Computed values

r2SCAN gives Na₃In₃HfS₈ (sodium indium hafnium sulfide) [R3̄m] an energy above hull of 19 meV/atom, a cohesive energy of 3.92 eV/atom, a density of 4.22 g/cm³ and a formation energy with spin-orbit coupling of -1.226 eV/atom. r2SCAN with HSE06 band edges predicts that substitutional boron on the carbon site (B_{C}) in Al₄SiC₄ [P6₃mc] (2b site (1/3, 2/3, 0.21), under the growth conditions most favorable for the defect) (remark: further charges may be stable) has a formation energy with Fermi level at valence band top (charge 0) of 1.65 eV and a formation energy with Fermi level at valence band top (charge -1) of 2.01 eV. the free ion's multiplets predicts that U₄Os₇Si₆ (uranium osmium silicide) [Im3̄m] has a free f ion's effective moment at 300 K of 3.7 μB. r2SCAN+U gives NaBi₂FeO₆ (sodium bismuth iron oxide) [R3] an energy above hull of 27 meV/atom, a density of 7.30 g/cm³ and a formation energy with spin-orbit coupling of -1.330 eV/atom. r2SCAN+rVV10 gives NaICl₄ [C2/c] a nearest neighbours (I–Cl) of 2.48 Å and a nearest neighbours (Na–Cl) of 2.76 Å. r2SCAN+U gives BaNiCo₃O₈ (barium nickel cobalt oxide) [R3̄m] a hole mass (in the ab plane) of 0.50 m_e and a hole mass (along c) of 2.2 m_e. r2SCAN predicts that Ca₃Pd₂Ga₃Ge (calcium palladium gallium germanide) [P6̄2m] has a volume of 20.4 Å³/atom. When FeO (Fm-3m) is measured, the ordered moment is 4.03 μB (for Fe, for the composition Fe₀.₉₉O, at 8 K, by neutron diffraction, on a powder). r2SCAN gives FeO (iron oxide) [C2/m] a largest atomic moment of 3.46 μB, a magnetisation of 0.00 T, a size of the spin polarisation at Fermi level of 0.00 % and a lead of parallel spins over the best other order of -22.5 meV per magnetic atom. r2SCAN predicts that HfNb₂O₇ (hafnium niobium oxide) [Pa3̄] (keeping the HfV₂O₇ lattice) has a mean electronic relative permittivity of 3.454, a long-wavelength refractive index (mean over directions) of 1.859 and a birefringence (extraordinary less ordinary index) of 0.000. When KZnAs (P63/mmc) is measured, the volume is 26.43 Å³/atom (diffraction). r2SCAN predicts that KZnAs (potassium zinc arsenide) [P6₃/mmc] has a volume of 26.2 Å³/atom. r2SCAN gives Hf3SnO8 [I-42m] a formation energy of -3.28 eV/atom. HSE06 predicts that the (100) surface of MgAl2Te4 [I-4] (ending in Te over half a plane of Te and MgAl2, from the bulk band edges) has a surface ionization energy of 6.69 eV. r2SCAN gives TaCu3Po4 [Pc] a largest atomic moment of 0.83 μB, a magnetisation of 0.00 T, a size of the spin polarisation at Fermi level of 0.00 % and a lead of parallel spins over the best other order of -27 meV per magnetic atom. r2SCAN+rVV10 with HSE06 band edges predicts that interstitial Si in h-BN [P63/mmc] has a unpaired electrons (charge +2) of 0.00, a unpaired electrons (charge +1) of 1, a unpaired electrons (charge 0) of 2, a unpaired electrons (charge -1) of 1 and a unpaired electrons (charge -2) of 0.00. r2SCAN+rVV10 gives TiS₂/single-layer BiOCl a unrelaxed work of separation of 0.220 J/m², a spacing of 3.23 Å, a work function of the contact of 5.97 eV and a change of vacuum level on adding the sheet of -0.0686 eV. r2SCAN predicts that Nb₂Cr₃B₄ (niobium chromium boride) [P2₁/c] has a mean Bader charge (Nb) of 1.28 e, a mean Bader charge (Cr) of 0.71 e and a mean Bader charge (B) of -1.18 e.